[PBEsol] D022 NbAl3 in I4/mmm: entropy at 298.15 K = 88.84 J/(mol K)
[LDA] rutile-type O₂Si: entropy at 298.15 K = 24.387 J/(mol K) [measured: standard entropy = 24 J/(mol K) (polycrystal, 298.15 K, thermal relaxation calorimetry)]